DFT results

- WSSe (P-3m1, no. 164), nanosheet, layer count 3: HSE06@PBE (remark: doubtful) valence band maximum below the vacuum level 5.38 eV
- scheelite-type NaReO4(001) surface, 5.8 Å thick: HSE06@PBE valence band maximum below the vacuum level 9.21 eV
- PbHgTe2, sheet, two layers, parallel, Te over Hg: rev-vdW-DF2 (remark: doubtful) valence band maximum below the vacuum level 5.30 eV
- delafossite AgCoO2(01-12) surface (R-3m, no. 166), nonmagnetic calculation: r2SCAN+rVV10 valence band maximum below the vacuum level 4.81 eV
- 2H-PbI2 (P-3m1, no. 164), nanosheet, layer count 4: HSE06@PBE valence band maximum below the vacuum level 6.55 eV
- NaMgAs (P4/nmm), (101) surface, 11.2 Å film: HSE06@PBE valence band maximum below the vacuum level 5.21 eV
- TlCl3(010) surface (Cmcm, no. 63): r2SCAN+rVV10 valence band maximum below the vacuum level 8.05 eV
- Rb2PdC2(11-20) surface (P-3m1, no. 164), 10.9 Å thick: HSE06 valence band maximum below the vacuum level 2.92 eV
- ZrNCl, sheet: r2SCAN valence band maximum below the vacuum level 6.70 eV
- ordered Ge0.5Si0.5O2(100) surface (P-421m, no. 113), 8.6 Å thick: PBEsol valence band maximum below the vacuum level 8.40 eV
- TmCuS2 (P2/m), (11-1) surface: r2SCAN (remark: 4f levels left out) valence band maximum below the vacuum level 4.79 eV
- Y2O3 (R-3c), (0001) surface, 10.1 Å film: HSE06@PBE valence band maximum below the vacuum level 4.78 eV
- Na2MgF4(101) surface (I4/mmm, no. 139): r2SCAN valence band maximum below the vacuum level 7.66 eV
- Ge2SiN4(010) surface (P21/m, no. 11), 7.6 Å thick: PBEsol valence band maximum below the vacuum level 5.94 eV
- ordered Hg0.5Zn0.5O(01-12) surface (R-3m, no. 166): r2SCAN+rVV10 valence band maximum below the vacuum level 5.34 eV
- Hg2GeO4 (Fddd, no. 70), nanosheet, 1-layer-thick film: optB88-vdW valence band maximum below the vacuum level 6.72 eV
- alpha-Ga2O3(0001) surface (R-3c, no. 167), 6.7 Å thick: rSCAN valence band maximum below the vacuum level 7.70 eV
- HfPt2S6, sheet: LDA valence band maximum below the vacuum level 6.27 eV
- Ge4STeSe2, nanosheet: LDA (remark: doubtful) valence band maximum below the vacuum level 4.34 eV
- rhombohedral GeSe(11-20) surface, 9.8 Å thick: HSE06@PBE valence band maximum below the vacuum level 4.88 eV; vs lab value: GeSe (orthorhombic (GeS-type, Pnma)): surface ionisation energy = 5.47 eV (photoemission)
- SnSSe (P63mc, no. 186), nanosheet, layer count 2: PBEsol+D3 (remark: doubtful) valence band maximum below the vacuum level 6.27 eV
- cubic GaP(110) surface: r2SCAN valence band maximum below the vacuum level 5.54 eV; vs lab value: surface ionisation energy = 5.98 eV (single crystal, (110) face, 1x1 surface)
- B-Ta2O5(111) surface: r2SCAN valence band maximum below the vacuum level 7.63 eV
- InVC2 (R3m), (11-20) surface, 8.5 Å film: HSEsol valence band maximum below the vacuum level 4.50 eV